Calculated properties

La2RhGa2 [C2/m] was studied in r2SCAN, where its bulk modulus equals 65 GPa.
Within SevenNet-0+D3(BJ) (machine-learned potential), Ca3 Ge1 O8 Sr3 [C2/m] is found to have a bulk modulus of 98 GPa.
Within HSE06+D3, C2 Ge1 Ti3 [P6<sub>3</sub>/mmc] is found to have a bulk modulus of 216 GPa. In experiments on it, the bulk modulus is 197 GPa (powder, diamond-anvil X-ray diffraction).
C<sub>23</sub>H<sub>27</sub>BrO<sub>4</sub> [P1] was studied in r²SCAN+rVV10, where its bulk modulus equals 12 GPa.
Within PET-OMAD-S (machine-learned potential), Al1 Ga2 In2 P5 [I-4m2] is found to have a bulk modulus of 73 GPa.
As2 Ba1 O8 Ti1 [C2/m] was studied in r2SCAN, where its bulk modulus equals 58 GPa.
Zn2SnGeW2O12 [P-3] was studied in SevenNet-0 (machine-learned potential), where its bulk modulus equals 171 GPa.
Ag3 Bi1 Cs1 Rb2 Sb1 [R3m] was studied in r2SCAN, where its bulk modulus equals 18 GPa.
Ta6Zn2AlIn3 [I4mm] was studied in PET-OMAD-S (machine-learned potential), where its bulk modulus equals 160 GPa.
Within r2SCAN, In1 Pt1 Ti2 [P4/mmm] is found to have a bulk modulus of 148 GPa.
Within r2SCAN, Au1 La3 Zn2 [P4/mmm] is found to have a bulk modulus of 56 GPa.
Bi1 Cs3 [Fm-3m] was studied in r²SCAN+rVV10, where its bulk modulus equals 12 GPa.
Sr1 Zn11 [I4<sub>1</sub>/amd] was studied in r2SCAN, where its bulk modulus equals 82 GPa.
Within r²SCAN+rVV10, Cd3 Mg2 S5 [Cmc2<sub>1</sub>] is found to have a bulk modulus of 62 GPa.
K2 Mg5 Sn3 [I4/mmm] was studied in r2SCAN, where its bulk modulus equals 25 GPa.
Within r2SCAN, Au6 In1 Sc1 [C2/m] is found to have a bulk modulus of 129 GPa.